compound, space group, method, remark, result, measured
"a-Si–Ge–Al–O (17.7 at.% Si, 11.6 at.% Ge, 4.8 at.% Al and 65.9 at.% O)", -, r²SCAN+rVV10, a learned potential made the glass, mass density ρm 2.89 g/cm^3, -
Cu2NbSi4Zr, P4mm, DFT-r2SCAN, -, crystallographic density Dx 5.982 g/cm^3; mean nearest-neighbor separation 2.509 Å; unit-cell parameter a 3.624 Å; c 8.953 Å; average distance from the Zr site to its 12 nearest neighbors 2.858 Å, -
N21Pb2Ti12W6, P-3, DFT-r2SCAN, -, crystallographic density Dx 8.44 g/cm^3; E_coh 6.38 eV per atom; D(EF) 0.26 per eV per atom, -
manganese monogermanide (MnGe), P4/mmm, DFT-r2SCAN, -, crystallographic density Dx 6.92 g/cm^3; E_hull (compound itself excluded from the hull) 126 meV/atom; E_coh 3.58 eV per atom; D(EF) 0.55 per eV per atom, -
BeO5Zn4, P2_1, DFT-r2SCAN, -, crystallographic density Dx 5.49 g/cm^3; E_hull (compound itself excluded from the hull) 22 meV/atom; E_coh 4.27 eV per atom, -
RuSiTi, Ima2, DFT-r2SCAN, -, crystallographic density Dx 6.95 g/cm^3; E_hull (compound itself excluded from the hull) -14 meV/atom; E_coh 6.14 eV per atom; D(EF) 0.31 per eV per atom, -
ThPt15In2Sn2, P2/m, DFT-r2SCAN, -, crystallographic density Dx 17.95 g/cm^3; E_hull (compound itself excluded from the hull) 27 meV/atom; E_coh 5.67 eV per atom; D(EF) 0.47 per eV per atom, -
Ca2O12Ti5, P-1, DFT-r2SCAN, -, crystallographic density Dx 4.05 g/cm^3; E_hull (compound itself excluded from the hull) 84 meV/atom; E_coh 6.56 eV per atom, -
BaCu2S2, I4_1/amd, DFT-r2SCAN, -, crystallographic density Dx 4.37 g/cm^3; E_hull (compound itself excluded from the hull) 49 meV/atom; E_coh 4.23 eV per atom, -
Rb3SiTe3, C2/m, DFT-r2SCAN, -, crystallographic density Dx 3.81 g/cm^3; E_hull (compound itself excluded from the hull) -11 meV/atom; E_coh 2.95 eV per atom, -
VRe, Pm-3m, DFT-r2SCAN, -, crystallographic density Dx 14.28 g/cm^3; E_hull (compound itself excluded from the hull) -61 meV/atom; E_coh 6.55 eV per atom; D(EF) 0.43 per eV per atom, -
LiTa3Os4, I41/amd, DFT-r2SCAN, -, crystallographic density Dx 17.88 g/cm^3; E_hull (compound itself excluded from the hull) 25 meV/atom; E_coh 7.61 eV per atom; D(EF) 0.12 per eV per atom, -
"a-Hf–Al–La–O–N (18.8 at.% Hf, 9.4 at.% Al, 9.4 at.% La, 55.5 at.% O and 6.9 at.% N)", -, r²SCAN+rVV10, a learned potential made the glass, mass density ρm 7.40 g/cm^3, -
B6Nb5Ni2Tc, Cm, DFT-PBEsol, -, crystallographic density Dx 8.20 g/cm^3; E_hull (compound itself excluded from the hull) 19 meV/atom; D(EF) 0.47 per eV per atom, -
Fe5Ga2Ge, I4/mmm, DFT-PBEsol, -, crystallographic density Dx 9.076 g/cm^3; mean nearest-neighbor separation 2.422 Å; unit-cell parameter a 3.980 Å; c 11.35 Å; average distance from the Ge site to its 8 nearest neighbors 2.413 Å, -
"a-Al–La–O–N (26.2 at.% Al, 19 at.% La, 29.1 at.% O and 25.8 at.% N)", -, r²SCAN+rVV10, a learned potential made the glass, mass density ρm 4.81 g/cm^3, -
As2CTi4, Pbam, DFT-r2SCAN, -, crystallographic density Dx 5.48 g/cm^3, -
"a-Ga–Zn–Si–Sn–O (17.5 at.% Ga, 10.8 at.% Zn, 6.4 at.% Si, 5.2 at.% Sn and 60.2 at.% O)", -, r²SCAN+rVV10, a learned potential made the glass, dens. 4.927 g/cm^3; Young's modulus 98.821 GPa; mean number of nearest neighbours around a cation 4.584; average nearest-neighbor bond length 1.910 Å; ΔEf -2.039 eV per atom, -
Pt, P63/mmc, DFT-r2SCAN, -, crystallographic density Dx 21.1 g/cm^3, Pt (Fm-3m): density 21.4 g/cm³ (at STP)
Al2Cu2IrPtZr2, P-4m2, DFT-r2SCAN, -, crystallographic density Dx 9.91 g/cm^3, -
Mo19S32, R3m, r²SCAN+rVV10, -, crystallographic density Dx 4.96 g/cm^3; E_hull (compound itself excluded from the hull) 173 meV/atom; E_coh 4.93 eV per atom, -
Ag2AlCa, Pnma, DFT-r2SCAN, -, crystallographic density Dx 5.58 g/cm^3; E_hull (compound itself excluded from the hull) 6 meV/atom; E_coh 3.14 eV per atom; D(EF) 0.32 per eV per atom, -
CsCO2F, P21/m, DFT-r2SCAN, -, crystallographic density Dx 2.99 g/cm^3; E_hull (compound itself excluded from the hull) 2 meV/atom; E_coh 4.93 eV per atom, -
PdAuAg2Bi6, P2, DFT-r2SCAN, -, crystallographic density Dx 11.06 g/cm^3; mean nearest-neighbor separation 2.879 Å; unit-cell parameter a 6.438 Å; cell length b 6.737 Å; c 6.812 Å; angle between the a and c axes of the conventional cell 115.7 deg, -
MgN2Zr, R-3m, DFT-r2SCAN, -, crystallographic density Dx 5.20 g/cm^3; E_hull (compound itself excluded from the hull) 11 meV/atom; E_coh 5.84 eV per atom, -
antimony telluride (Sb2Te3), I4_1md, DFT-PBEsol, -, crystallographic density Dx 6.184 g/cm^3; mean nearest-neighbor separation 2.909 Å; unit-cell parameter a 7.234 Å; c 12.85 Å; average distance from the Sb site to its 4 nearest neighbors 2.974 Å, "Sb2Te3 (rhombohedral, R-3m): density 6.5 g/cm³"
ReSe2Te4W2, P3m1, r²SCAN+rVV10, -, crystallographic density Dx 9.059 g/cm^3; mean nearest-neighbor separation 2.651 Å; unit-cell parameter a 3.496 Å; c 21.17 Å; average distance from the Re site to its 6 nearest neighbors 2.523 Å, -
rhodium germanide (RhGe), Pnma, DFT-r2SCAN, -, crystallographic density Dx 9.649 g/cm^3; mean nearest-neighbor separation 2.473 Å; unit-cell parameter a 5.656 Å; cell length b 3.327 Å; c 6.421 Å; mean interatomic distance between rhodium and its 10 nearest neighbouring atoms 2.709 Å, "density 9.7 g/cm³ (orthorhombic), a = 5.704, b = 3.215, c = 6.504 Å (orthorhombic MnP-type, Pnma setting, single crystal X-ray diffraction, on the paper's own axes)"
K11In(PO4)4, P1, r²SCAN+rVV10, -, crystallographic density Dx 2.91 g/cm^3; E_hull (compound itself excluded from the hull) 27 meV/atom; E_coh 4.63 eV per atom, -
AuPb4Rb3, Pmmn, DFT-r2SCAN, -, crystallographic density Dx 6.41 g/cm^3; E_hull (compound itself excluded from the hull) -35 meV/atom; E_coh 2.48 eV per atom, -
AgGa5Mg2, I4/mmm, DFT-r2SCAN, elastically unstable, crystallographic density Dx 5.69 g/cm^3, -
"a-Si–Mg–O–N (24.2 at.% Si, 14.8 at.% Mg, 56.7 at.% O and 4.3 at.% N)", -, a learned potential, -, dens. 2.565 g/cm^3; number density (ρN) 76.99 atoms/nm³; mean cation co-ordination number 4.291, -